DFT results

Zn2Ti3O8 (P4_332, cubic) by DFT (r2SCAN) => frequency-pressure slope of the highest phonon mode 4.8 cm-1/GPa, −d ln ω_max/d ln V 0.90, lowest Grüneisen parameter among modes from 50 cm-1 upward -0.6, modulus of volume elasticity 140 GPa
La3BiO3 (C2/m) by DFT (r2SCAN) => frequency-pressure slope of the highest phonon mode 6.5 cm-1/GPa, −d ln ω_max/d ln V 1.17, lowest Grüneisen parameter among modes from 50 cm-1 upward -0.15, modulus of volume elasticity 81 GPa
CaMg5S6 (C2/m, monoclinic) by DFT (r2SCAN) => frequency-pressure slope of the highest phonon mode 4.5 cm-1/GPa, −d ln ω_max/d ln V 0.97, lowest Grüneisen parameter among modes from 50 cm-1 upward 0.92, modulus of volume elasticity 75 GPa
Bi4GeTe7 (P-3m1, trigonal) by r2SCAN+rVV10 => frequency-pressure slope of the highest phonon mode 3.2 cm-1/GPa, −d ln ω_max/d ln V 0.60, lowest Grüneisen parameter among modes from 50 cm-1 upward 0.2, modulus of volume elasticity 29 GPa
MnGeO4 (Cmmm, orthorhombic) by r2SCAN+U => frequency-pressure slope of the highest phonon mode 5.3 cm-1/GPa, −d ln ω_max/d ln V 1.60, lowest Grüneisen parameter among modes from 50 cm-1 upward -4.0, modulus of volume elasticity 248 GPa
NbS2 (niobium disulfide) (R-3m, rhombohedral) by r2SCAN+rVV10 => frequency-pressure slope of the highest phonon mode 3.3 cm-1/GPa, −d ln ω_max/d ln V 0.31, lowest Grüneisen parameter among modes from 50 cm-1 upward 0.31, modulus of volume elasticity 38 GPa [measured: NbS2 (phase not stated): bulk modulus 57 GPa]
wolframite-type gallium tantalate (P2/c, monoclinic) by DFT (r2SCAN) => frequency-pressure slope of the highest phonon mode 4.3 cm-1/GPa, −d ln ω_max/d ln V 1.14, lowest Grüneisen parameter among modes from 50 cm-1 upward -0.93, modulus of volume elasticity 221 GPa
CuIn2PS2 (I-4m2, tetragonal) by DFT (r2SCAN) => frequency-pressure slope of the highest phonon mode 5.5 cm-1/GPa, −d ln ω_max/d ln V 1.18, lowest Grüneisen parameter among modes from 50 cm-1 upward -1.5, modulus of volume elasticity 71 GPa
6H-perovskite Ba3LuRu2O9 by DFT (r2SCAN) => frequency-pressure slope of the highest phonon mode 8.0 cm-1/GPa, −d ln ω_max/d ln V 1.37, lowest Grüneisen parameter among modes from 50 cm-1 upward 0.47, modulus of volume elasticity 134 GPa
Ta5AuS (F-43m) by DFT (r2SCAN) => frequency-pressure slope of the highest phonon mode 4.6 cm-1/GPa, −d ln ω_max/d ln V 2.69, lowest Grüneisen parameter among modes from 50 cm-1 upward 0.6, modulus of volume elasticity 200 GPa
Au3F8 (P2_1/c, monoclinic) by r2SCAN+rVV10 => frequency-pressure slope of the highest phonon mode 1.6 cm-1/GPa, −d ln ω_max/d ln V 0.08, lowest Grüneisen parameter among modes from 50 cm-1 upward -0.03, modulus of volume elasticity 31 GPa
CaCu5-type SrCu5 (P6/mmm) by DFT (r2SCAN) => frequency-pressure slope of the highest phonon mode 5.5 cm-1/GPa, −d ln ω_max/d ln V 2.06, lowest Grüneisen parameter among modes from 50 cm-1 upward 0.3, modulus of volume elasticity 91 GPa
Hf6Pd7Al16 (Fm-3m, cubic) by DFT (r2SCAN) => frequency-pressure slope of the highest phonon mode 4.1 cm-1/GPa, −d ln ω_max/d ln V 1.51, lowest Grüneisen parameter among modes from 50 cm-1 upward 1.2, modulus of volume elasticity 143 GPa
BaZrO3 (barium zirconate) (I4/mcm, tetragonal) by DFT (r2SCAN) => frequency-pressure slope of the highest phonon mode 6.8 cm-1/GPa, −d ln ω_max/d ln V 1.35, modulus of volume elasticity 160 GPa
orthorhombic iron tetraboride by DFT (r2SCAN) => frequency-pressure slope of the highest phonon mode 3.8 cm-1/GPa, −d ln ω_max/d ln V 1.09, lowest Grüneisen parameter among modes from 50 cm-1 upward 0.63, modulus of volume elasticity 275 GPa [measured: bulk modulus 252 GPa (orthorhombic Pnnm, 300 K, single crystal X-ray diffraction in diamond anvil cell)]
cubic Laves phase HfNi2 by DFT (r2SCAN) => frequency-pressure slope of the highest phonon mode 3.8 cm-1/GPa, −d ln ω_max/d ln V 2.07, lowest Grüneisen parameter among modes from 50 cm-1 upward 1.2, modulus of volume elasticity 194 GPa